Calculated properties

We ran r2SCAN on orthorhombic ZnBiBa2O5 [No. 36] and found that its n(Zn 3d) per atom summed over filled states is 9.9, its mean energy of the filled zinc 3d states measured from the Fermi level is -5.83 eV, its n(O 2p) per atom summed over filled states is 5.2 and its mean energy of the filled oxygen 2p states measured from the Fermi level is -2.86 eV.
We ran r2SCAN on monoclinic AgAcSe2 [No. 14] and found that its enthalpy of formation is -1.6 eV per atom.
We ran r2SCAN on BiNb9O25 [I-4] and found that its enthalpy of formation is -2.7 eV per atom.
We ran r²SCAN+U on cubic perovskite rubidium nickel trifluoride and found that its net magnetization is 0.0 μB/atom. Experiment gives RbNiF3 (6H, P63/mmc) a saturation moment per atom of 0.152 μB.
When tetragonal Ru2FeW [No. 123] is calculated with HSE06, the computed E_gap is 0.0 eV.
When tetragonal Ru2TiSc [No. 123] is calculated with r2SCAN, the ρλ along the worst axis is 11.8 ×10⁻¹⁶ Ω m².
We ran r²SCAN+rVV10 on monoclinic VScTe2O8 [No. 14] and found that its elastic stiffness C44 is 38.4 GPa, its elastic stiffness C55 is 46.6 GPa, its elastic stiffness C66 is 38.7 GPa, its elastic stiffness C15 is -8.8 GPa, its elastic stiffness C25 is -9.4 GPa and its elastic stiffness C35 is -26.0 GPa.
We ran r2SCAN on trigonal ScCa2Sr6O9 [No. 162] and found that its shear modulus μ is 67 GPa and its elastic modulus is 167 GPa.
We ran r2SCAN on monoclinic NiFe3As4 [No. 6] and found that its Bader partial charge averaged over Fe sites is 0.48 e, its Bader partial charge averaged over Ni sites is 0.16 e and its Bader partial charge averaged over As sites is -0.40 e.
We ran r²SCAN+rVV10 on rhombohedral SrCN2(01-12) on orthorhombic AlGaN2(100) [wurtzite (11-20)] and found that its work of separation is 1.06 J/m², its shortest interatomic distance across the interface is 1.92 Å and its interface dipole potential is -1.48 eV.
When rhombohedral ZnHfPN [No. 166] is calculated with r2SCAN, the elastic stiffness C11 is 237 GPa, the elastic stiffness C12 is 111 GPa, the elastic stiffness C13 is 69.2 GPa, the elastic stiffness C33 is 231 GPa, the elastic stiffness C44 is 58.6 GPa and the elastic stiffness C14 is -20.7 GPa.
When orthorhombic AlLuB4 [No. 65] is calculated with r2SCAN, the unscreened Drude plasma energy is 4.43 eV, the smallest eigenvalue of the unscreened plasma frequency tensor is 3.19 eV, the lowest-energy plasmon is 20.24 eV, the −ε′/ε″ (633 nm) is 0.01 and the solar-weighted absorptance of an optically thick sample is 46 %.
When a random alloy of Cu2ZnGe0.375Sn0.625S4 [I-42m] is calculated with HSE06, the computed E_gap is 1.3 eV.
We ran isotropic Eliashberg theory in r²SCAN on orthorhombic OsSm3 [No. 62] and found that its isotropic Eliashberg T_c (r2SCAN) is 0.4 K.
When orthorhombic ZrHfCo2Mn2Si4 [No. 21] is calculated with r2SCAN, the enthalpy of formation is -0.5 eV per atom.
We ran r2SCAN on Y3MgIn2 [P4/mmm] and found that its enthalpy of formation is -0.5 eV per atom.
We ran HSE06+BSE on Sr2LuSbO6 [C2/m] (remark: doubtful) and found that its exciton binding energy (lowest direct state) is 0.671 eV and its n(589 nm) with excitonic effects is 1.974.
We ran r2SCAN on tetragonal Rh5La2C3 [No. 127] and found that its shear modulus μ is 60.2 GPa, its elastic modulus is 161 GPa, its transverse contraction ratio is 0.34, its calculated density is 8.64 g/cm^3, its bulk modulus (K) is 163 GPa and its universal elastic anisotropy index is 0.75.
When monoclinic ordered LaI0.5Br2.5 [No. 6] is calculated with r²SCAN+rVV10, the computed lowest direct bandgap including spin-orbit interaction is 3.04 eV.
We ran PBEsol on the (100) facet of monoclinic Ni5Pt2 [No. 12] (slab thickness = 7.9 Å) and found that its mean distance to the closest neighbouring atom is 2.444 Å, its slab thickness between the outermost nuclei is 7.116 Å and its shortest nearest-neighbor distance is 2.390 Å.
When tetragonal VO2 (vanadium(IV) oxide) [No. 87] is calculated with r²SCAN+U, the enthalpy of formation is -2.5 eV per atom. Measurements on VO2 (II) find a formation enthalpy of -721 kJ/mol (298 K).
When the (001) facet of monoclinic Sn5Zn2Hg3Cu10S20 [No. 5] (outermost layer half a layer of Hg, subsurface S, Cu, S, Sn and S, from the bulk band edges) is calculated with HSE06, the surface IP is 5.5 eV.
When cubic TaPaRb2O6 [No. 225] is calculated with r2SCAN, the electron self-trapping energy is 0.96 eV, the self-trapped electron level depth is 1.81 eV and the electron self-trapping energy at a metal or metalloid site is 0.96 eV.
When monoclinic MgSiO3 (magnesium metasilicate) [No. 12] is calculated with r2SCAN, the high-frequency dielectric constant ε_∞ (r2SCAN) is 3.01. In the lab, MgSiO3 (Pbca) shows an electronic permittivity of 2.69 (along b, 60 K, polarised infrared reflectance).
We ran PBEsol+DMFT at 600 K with a fixed double counting on orthorhombic CoY [No. 62] (double counting: fixed, bands: pbesol, kelvin: 600) and found that its minimum of the magnetic-ion character at the VBM and at the CBM (DMFT, 0 if gapless or if the gap is set by a wide band) is 0.00 %.
When orthorhombic SnPbCa2Po3Te [No. 47] is calculated with r²SCAN+rVV10, the shear modulus μ is 24 GPa and the elastic modulus is 60 GPa.
When tetragonal Sn2CdBeP4 [No. 121] is calculated with derived from HSE06, and from the study of doping limits (r²SCAN, against HSE06's band edges), the Fermi energy range ΔE_F between the two doping limits is 1.31 eV.
We ran r2SCAN on tetragonal Hf2La2O5Se2 [No. 139] and found that its enthalpy of formation is -3.4 eV per atom.
We ran r²SCAN+U on triclinic Cr2Al16Y7Ca5Si2O48 [No. 1] and found that its effective DOS N_v (T = 300 K) is 4e+20 per cm³, its energy offset ΔE to the next same-spin valence band is 0.10 eV and its energy separation between the spin-up and spin-down valence-band maxima is 0.40 eV.
When a neutral interstitial H atom in rhombohedral BiInTl2Br6 [No. 146] (supercell of 30 atoms) is calculated with WC, the total spin moment m_s of the cell is 1 Bohr magnetons and the maximum local spin moment is 0.405 Bohr magnetons.
We ran r²SCAN+U+rVV10 on rhombohedral MnPbNa2Cl6 [No. 146] and found that its absolute local spin moment on Mn including SOC is 4.49 Bohr magnetons.
We ran r²SCAN+D3(BJ) on LaH2Br [R-3m] and found that its average electron effective mass is 2.49 mₑ.